Measurements on LaCuSb2 (P4/nmm, 8 atoms per cell, 295 K, powder XRD with Si standard) yield a unit cell volume of 197.8 Å³.
By experiment, one obtains for Mg12Nd (tetragonal, I4/mmm, Z = 2) a unit cell volume of 625.9 Å³.
Measurements on LaOBr (PbFCl type, P4/nmm, Z = 2) yield a unit cell volume of 126.4 Å³.
By experiment, one obtains for YLiF4 (scheelite type, I41/a, 24 atoms per cell) a unit cell volume of 287.6 Å³.
Measurements on BH3C3O2F (P-1, 20 atoms per cell, 100 K, diffraction) yield a unit cell volume of 186.7 Å³.
Measurements on MgCr2O4 (spinel, Fd-3m, Z = 8) yield a unit cell volume of 576.1 Å³.
By experiment, one obtains for LiCrO2 (CsCl2I type, R-3m, hexagonal axes, Z = 3) a unit cell volume of 105.5 Å³.
By experiment, one obtains for PdO (tetragonal, cooperite (PdS) type, P42/mmc, Z = 2, X-ray diffraction) a unit cell volume of 49.43 Å³.
By experiment, one obtains for YB12 (UB12 type, Fm-3m, 52 atoms per cell) a unit cell volume of 422.9 Å³.
Measurements on K2MgH4 (I4/mmm, 14 atoms per cell, diffraction) yield a unit cell volume of 221.4 Å³.
Measurements on U5Sb4 (hexagonal, P63/mcm, 18 atoms per cell) yield a unit cell volume of 458.9 Å³.
Measurements on MnPt (P4/mmm, 2 atoms per cell, diffraction) yield a unit cell volume of 27.58 Å³.